Simulation summary

Sc4IrCu2Al (space group R-3m) / r²SCAN / mean Bader basin volume (Sc) 11.2 Å³ / mean Bader basin volume (Ir) 30.2 Å³ / mean Bader basin volume (Cu) 20.7 Å³ / mean Bader basin volume (Al) 23.8 Å³
Fe1 Ga2 Ir2 Ni1 Ti2 (space group #115) / r²SCAN / nearest neighbours (Ti–Fe) 2.59 Å / nearest neighbours (Ti–Ir) 2.59 Å / nearest neighbours (Fe–Ga) 2.60 Å / nearest neighbours (Ir–Ga) 2.60 Å / nearest neighbours (Ni–Ga) 2.60 Å
cesium lead magnesium fluoride Cs3Pb2MgF9 (space group #164) / r²SCAN / volume 19.2 Å³/atom
PtS2 monolayer in contact with TiN(100) / r2SCAN+rVV10 / unrelaxed work of separation 1.36 J/m² / spacing 2.57 Å / work function of the contact 2.85 eV / change of vacuum level on adding the sheet 2.07 eV
O2 Si1 (space group #15) / r²SCAN / volume 15.9 Å³/atom [expt.: O2 Si1 (P3221): volume 12.54 Å³/atom (diffraction)]
Zr2PdGa intermetallic (space group #123) / SevenNet-l3i5 (machine-learned potential) (remark: doubtful: it relaxed to a cell whose proportions differ from the given one's by over 8%; without LO-TO splitting) / highest zone-center phonon 175 cm-1
ScAg5 intermetallic (space group #189) / r²SCAN / nearest neighbours (Ag–Ag) 2.90 Å / nearest neighbours (Sc–Ag) 2.92 Å
ordered YCu2In0.5Ga1.5 (space group #115) / r²SCAN / resistivity times mean free path along worst axis 14.2 ×10⁻¹⁶ Ω m²